Calculated properties

double perovskite La2MgO6Ti, uniaxial [100] strain of +2%
functional: mBJ
calculated E_gap: 3.93 eV

lead indium tantalum oxide Pb2InTaO6 (R3, No. 146)
functional: r²SCAN
largest principal effective mass of holes: 2.01 m_e
energy separation to the next band at the valence band maximum: 0.74 eV
minimum energy separation to the next conduction band for states near the CBM: 1.07 eV
minimum splitting between the top two valence bands near the VBM: 0.24 eV
absolute CBM offset between spin channels: 0.00 eV
abs(E_v↑ − E_v↓): 0.00 eV

CF4NTi4 (P2/m, No. 10)
functional: r2SCAN+rVV10
cell volume per atom: 11.0 A^3/atom

lithium barium phosphide Li2BaP2 (I4/mmm, No. 139)
functional: r²SCAN
ΔE_f: -0.99 eV per atom

Sn2SSe3 (Pc), sheet, 2 layers
functional: r2SCAN+D3(BJ)
cleavage energy E_cl: 0.30 J m-2

Zr2Cu6Be11 intermetallic (R-3m, No. 166)
functional: r²SCAN
cell volume per atom: 10.5 A^3/atom

beta-quartz O2Si
functional: GGA-PBEsol
calculated minimum direct energy gap: 5.718 eV
observed: O2Si (P42/mnm): optical gap 8.75 eV (single crystal, 290 K, optical absorption threshold)

yttrium scandium nitride YScN2 (R-3m, No. 166)
functional: GGA-PBE
shear modulus: 130 GPa
elastic modulus (E): 313 GPa

Cl2F4Rb2Se (I4/mmm, No. 139)
functional: r²SCAN
crystallographic density D_x: 2.89 g/cm3
energy above the convex hull of competing phases: 43 meV per atom
cohesive energy E_c: 3.15 eV per atom

zinc iron tungsten oxide Zn2FeWO6 (P1, No. 1)
functional: r2SCAN+U
largest atomic magnetic moment: 3.41 Bohr magnetons
saturation magnetisation μ_0M_s: 0.00 T
energy change from FM to the most stable non-FM ordering: -4 meV per magnetic atom

NiMnFe2O6 (R3)
functional: r2SCAN+U
largest atomic magnetic moment: 3.90 Bohr magnetons
saturation magnetisation μ_0M_s: 0.59 T
energy change from FM to the most stable non-FM ordering: -84 meV per magnetic atom

sodium palladium antimonide NaPd3Sb2 (P6mm, No. 183)
functional: r²SCAN
ΔE_f: -0.40 eV per atom

sodium lithium zinc bromide NaLiZnBr4 (I-4, No. 82)
functional: r2SCAN+rVV10
crystallographic density D_x: 3.64 g/cm3
energy above the convex hull of competing phases: 37 meV per atom

silver zinc zirconium fluoride Ag2ZnZr2F14 (C2/m, No. 12)
functional: r²SCAN
crystallographic density D_x: 4.42 g/cm3
cohesive energy E_c: 4.57 eV per atom

tantalum iridium boride TaIr2B2 (Cc, No. 9)
functional: r²SCAN
crystallographic density D_x: 16.97 g/cm3
cohesive energy E_c: 7.46 eV per atom
N(E_F): 0.35 per eV per atom

barium gallium hafnium nitride BaGaHfN3 (Cmcm, No. 63)
functional: r²SCAN
crystallographic density D_x: 7.78 g/cm3
energy above the convex hull of competing phases: 158 meV per atom
cohesive energy E_c: 5.38 eV per atom

BF4Li (Cc, No. 9)
functional: r2SCAN, of the electrons alone, at long wavelengths
refractive index anisotropy (Δn): 0.002
optical refractive index: 1.264

rocksalt CaO (Fm-3m, No. 225), uniaxial [111] strain of -0.8%
functional: GGA-PBEsol
wavenumber of the lowest-lying optical phonon at the Brillouin zone centre (negative if imaginary): 278.6 cm^-1

GeSi2 (I-4m2)
functional: GGA-PBEsol
lattice parameter a: 3.902 Å
unit-cell parameter c: 16.55 Å
crystallographic density D_x: 3.397 g/cm3
average nearest-neighbor distance ⟨d_NN⟩: 2.382 Å

CaMgGe2O6 (C2/c)
functional: r²SCAN
net magnetic moment μ: 0.00 μ_B/atom

Be2CF2O3 (Pba2, No. 32)
functional: HSE
calculated E_gap: 8.22 eV

γ-AlTi, 15 GPa
functional: r²SCAN
wavenumber of the lowest-lying optical phonon at the Brillouin zone centre (negative if imaginary): 316.9 cm^-1
phonon contribution to the basal-plane electrical resistivity at room temperature: 11.88 μΩ cm
phonon-limited resistivity along the c axis at room temperature: 21.50 μΩ cm
electron-phonon coupling parameter: 0.382
electron MFP at room temperature: 6.971 nm
observed: AlTi (phase not stated) at ambient pressure: resistivity 48.5 μΩ cm (fused sample)

GaAs doped with Ge to 2.3×10¹³ cm⁻³ at a strain of +0.6%
functional: effective-mass theory with HSE06 parameters and dopant level
remark: the next with an even envelope
energy gap to the next level: 20.1 meV

C2CdO6Pb (R-3, No. 148)
functional: r²SCAN
calculated E_gap: 3.89 eV